vdW-DF-cx predicts that monoclinic nickel diphosphide has a lattice constant a of 6.336 Å, a lattice constant b of 5.593 Å, a lattice constant c of 5.601 Å and a cell angle β of 119.74 degrees. In the lab, it shows a = 6.374, b = 5.616, c = 5.629 Å (single crystal, 100 K, single-crystal X-ray diffraction, on the paper's own axes).
r²SCAN+rVV10 predicts that Al₂Br₆OSn [P2₁/c, #14] has an energy above hull of 1 meV/atom, a cohesive energy of 3.75 eV/atom, a density of 3.71 g/cm³ and a formation energy with spin-orbit coupling of -1.475 eV/atom.
GGA-PBEsol predicts that wurtzite GaN [P63mc] has a mean lattice thermal conductivity at 300 K of 220.3 W/(m K), a lattice thermal conductivity across the c axis at 300 K of 221.8 W/(m K), a lattice thermal conductivity along the c axis at 300 K of 217.3 W/(m K) and a mean lattice thermal conductivity at 300 K with a single isotope of each element of 296.8 W/(m K). When GaN (P63mc) is measured, the thermal conductivity is 210 W/(m K) (hexagonal), the thermal conductivity is 2 W/(cm K) (single crystal, 1e+18 carriers per cm³, in the basal plane, 298 K, n-type, laser flash) and the thermal conductivity is 225 W/(m K) (wurtzite, along c, low defect density, natural isotopes).
r²SCAN gives MgNiPt₂ [P4/mmm, #123] a states at the Fermi level of 0.51 per eV per atom.
GGA-PBEsol predicts that AgTe₈V₄ [F4̄3m, #216] (remark: without LO-TO splitting) has a highest zone-center phonon of 274 cm-1.
PET-OMat-S (machine-learned potential) predicts that C₃Nb₃Zr [R3m, #160] (remark: doubtful: the cell is unstable against strain in DFT) has a bulk modulus of 209 GPa.
r²SCAN+rVV10 gives AgCaS₄Ta [Cmcm, #63] (at 300 kelvin) a lattice thermal conductivity of 0.95 W/(m K), an isotopically pure lattice thermal conductivity of 0.95 W/(m K), a lattice thermal conductivity in 100 nm grains of 0.85 W/(m K), a lattice thermal diffusivity of 0.63 mm²/s, an isochoric heat capacity of 1.52 MJ/(m³ K) and a heat capacity weighted anharmonic linewidth percent of frequency of 6.4.
r²SCAN predicts that CoIr₅Nb₂ [Amm2, #38] has a resistivity times mean free path along worst axis of 26.6 ×10⁻¹⁶ Ω m².
r²SCAN predicts that CGeMn₂Zr [Cmcm, #63] has a field gradient Vzz (Zr) of 9.28 ×10²¹ V/m², a field gradient's asymmetry (Zr) of 0.15, a quadrupole coupling size (Zr) of 39.5 MHz, a highest NQR line (Zr) of 11.8 MHz, a field gradient Vzz (Mn) of -5.53 ×10²¹ V/m² and a field gradient's asymmetry (Mn) of 0.77.
r²SCAN+D3(BJ)-ATM gives K₃LuNb₂O₈ [P3̄m1, #164] a formation energy of -2.85 eV/atom.
r²SCAN+rVV10 gives AgBeCl₃ [P2₁/c, #14] an electron density of states mass of 0.49 m_e, an effective density of conduction states at 300 K of 8.6e+18 per cm³, a distance to the next conduction band of 0.68 eV, a hole mass of 12 m_e, a hole density of states mass of 11 m_e and an effective density of valence states at 300 K of 9.3e+20 per cm³.
r²SCAN gives Sr2Ag3ZnIn4 [P-4m2] a states at the Fermi level per eV per atom of its element (Sr 4d) of 0.55, a states at the Fermi level per eV per atom of its element (Ag 4d) of 0.058, a states at the Fermi level per eV per atom of its element (Zn 3d) of 0.011, a states at the Fermi level per eV per atom of its element (In 5s) of 0.053 and a states at the Fermi level per eV per atom of its element (In 5p) of 0.63.